Computed values

Compound	Space group	Case	Method	Remark	Formation energy [eV per atom]	measured
RhPd₆Pt₁₂	R3̄	-	r2SCAN	-	-0.02	-
HfZr₂VSe₈	P2/m	-	r2SCAN+rVV10	doubtful: it includes the strain energy of another functional's geometry	-1.35	-
ScHfZr₂O	P4/mmm	-	r2SCAN	-	-1.21	-
Heusler Co2MnGa	Fm-3m	-	MACE-MPA-0 (machine-learned potential)	-	-0.26	formation enthalpy = -120 kJ/mol (powder, 298 K, high-temperature direct synthesis calorimetry)
CsLaIn₂Br₆	R3	-	PET-OMat-S (machine-learned potential)	-	-1.59	-
Ag5MnSe5	C2/m	-	r2SCAN	-	-0.22	-
stannite Cu₂HgGeTe₄	I4̄2m	-	LDA	-	-0.08	-
TaNb2RuN4	P3m1	-	PBEsol	-	-0.76	-
SrIn₂Se₄	Cccm	-	r2SCAN+rVV10	-	-1.20	-
Zr2NbZn	P4/mmm	-	r2SCAN	-	-0.11	-
ordered Zr₀.₅Ti₀.₅S₀.₅Se₁.₅	Pm	-	TM	doubtful: it includes the strain energy of another functional's geometry	-1.33	-
Ag₂HfBr₆	R3̄	-	r2SCAN+rVV10	-	-1.06	-
Hf₂TaIn	P4/mmm	-	r2SCAN	-	-0.14	-
RuNi₃Al₄	P4/mmm	-	HSE06	-	-0.80	-
SrO2	C2/c	-	LDA	doubtful: it includes the strain energy of another functional's geometry	-2.25	SrO2 (I4/mmm): formation enthalpy = -641.42 kJ/mol (298 K)
Sn₃Se₃S₂Te	Cm	-	rev-vdW-DF2	-	-0.33	-
Pb2NbO4	I4/mmm	-	BEEF-vdW	-	-1.75	-
K2NiF4-type Sr₂ZrO₄	-	-	r2SCAN	-	-3.38	-
SrTa₂O₆ (strontium metatantalate)	P3̄1m	-	r2SCAN	-	-3.26	-
B27 iron monoboride	-	-	BLYP	doubtful: it includes the strain energy of another functional's geometry	-0.20	formation enthalpy = -71.2 kJ/mol (orthorhombic)
LaInAl₃	Imma	-	r2SCAN	-	-0.40	-
Y₅Pd₂Te₂	Cmce	-	r2SCAN+rVV10	-	-1.10	-
Al₄Te₂Se₃	C2/m	-	r2SCAN+rVV10	-	-0.56	-
BaSrCuO₂F₂	Cmcm	-	HSE06	-	-2.61	-
Ti2AlO	P63/mmc	-	r2SCAN	-	-1.61	-
vacancy-ordered double perovskite rubidium hexachlorozirconate	-	-	PBEsol	-	-2.02	-
Hf₅In	Cmmm	-	MACE-MPA-0 (machine-learned potential)	-	-0.09	-
HfSnSe₃	Pnma	-	r2SCAN+rVV10	-	-1.12	-
HfPt₉Al₂	P4/mmm	-	r2SCAN	-	-0.88	-
CaRuZn	Imma	-	HSE06	-	-0.15	-
Zn₂TiTe₄	Pnnm	non-spin-polarized	r2SCAN+rVV10	-	-0.60	-
Sr₇H₁₂Br₂	P6̄	-	r2SCAN	-	-0.94	-